{"compound": "AlP", "space_group": "P42/mnm", "method": "DFT (r2SCAN)", "mean atomic volume [A^3/atom]": 21.5}
{"compound": "Ac2BiNiO6", "space_group": "C2/m, #12", "method": "r²SCAN+U", "mean atomic volume [A^3/atom]": 14.5}
{"compound": "Fe3Al2Si3O12", "space_group": "Ia-3d", "method": "DFT (LDA)", "mean atomic volume [A^3/atom]": 9.2, "experiment": "volume = 9.57 Å³/atom (293 K, diffraction)"}
{"compound": "Ba2Cu3S5", "space_group": "Cmmm, #65", "system": "(001) biaxial strain, ε = +2%", "method": "WC", "mean atomic volume [A^3/atom]": 24.1}
{"compound": "wurtzite-stannite CdCu2S4Si", "method": "DFT (r2SCAN)", "mean atomic volume [A^3/atom]": 19.1, "experiment": "volume = 19.24 Å³/atom (diffraction)"}
{"compound": "AsO5Ta", "space_group": "Pnma, #62", "method": "hybrid DFT (HSE06)", "mean atomic volume [A^3/atom]": 15.8}
{"compound": "AgCu", "space_group": "P4/mmm", "system": "-2% uniaxial strain along [100]", "method": "BEEF-vdW", "mean atomic volume [A^3/atom]": 15.4}
{"compound": "LaAgSb2", "space_group": "P4/nmm", "method": "BEEF-vdW", "mean atomic volume [A^3/atom]": 27.5}
{"compound": "K3O8TmV2", "space_group": "P-3m1, #164", "method": "r²SCAN+rVV10", "mean atomic volume [A^3/atom]": 15.6, "experiment": "volume = 16.29 Å³/atom (293 K, diffraction)"}
{"compound": "CsSc12Si2Te12", "space_group": "P2_1/m, #11", "method": "r²SCAN+rVV10", "mean atomic volume [A^3/atom]": 28.2}
{"compound": "InAs (indium arsenide)", "space_group": "Cmcm, #63", "method": "GFN1-xTB (tight binding)", "remark": "doubtful: it relaxed to a cell whose proportions differ from the given one's by over 8%", "mean atomic volume [A^3/atom]": 18.5, "experiment": "InAs (F-43m): volume = 27.79 Å³/atom (diffraction)"}
{"compound": "Sc4N", "space_group": "P-3m1", "method": "DFT (r2SCAN)", "mean atomic volume [A^3/atom]": 19.5}
{"compound": "Hf2TiMnAl3", "space_group": "P6mm", "method": "mBEEF", "remark": "doubtful", "mean atomic volume [A^3/atom]": 17.1}
{"compound": "LuP2RbS6", "space_group": "P-1, #2", "method": "DFT (r2SCAN)", "mean atomic volume [A^3/atom]": 24.7}
{"compound": "Ca2HfO4", "space_group": "P4_122, #91", "method": "DFT (r2SCAN)", "mean atomic volume [A^3/atom]": 14.7}
{"compound": "Bi2Mg7Sn2", "space_group": "Cmmm, #65", "method": "DFT (r2SCAN)", "mean atomic volume [A^3/atom]": 28.5}
{"compound": "CuGaInLiTe4", "space_group": "I-4, #82", "method": "DFT (r2SCAN)", "mean atomic volume [A^3/atom]": 30.0}
{"compound": "Al4Pd5Zn", "space_group": "P4/mmm, #123", "method": "DFT-PBEsol", "mean atomic volume [A^3/atom]": 14.0}
{"compound": "HfRh8", "space_group": "I4/mmm, #139", "method": "DFT (r2SCAN)", "mean atomic volume [A^3/atom]": 14.4}
{"compound": "Ca2NZn", "space_group": "Cmcm, #63", "method": "DFT-PBEsol", "mean atomic volume [A^3/atom]": 19.8}
{"compound": "CoCu", "space_group": "P6_3/mmc, #194", "method": "HSE12", "mean atomic volume [A^3/atom]": 11.8}
{"compound": "Cu2La2Mg3", "space_group": "C2/m, #12", "method": "DFT (r2SCAN)", "mean atomic volume [A^3/atom]": 23.8}
{"compound": "ClNa3", "space_group": "P4/mmm, #123", "method": "r²SCAN+rVV10", "mean atomic volume [A^3/atom]": 29.0}
{"compound": "Al3Cu2PdZr3", "space_group": "P-62m, #189", "method": "DFT (r2SCAN)", "mean atomic volume [A^3/atom]": 16.9}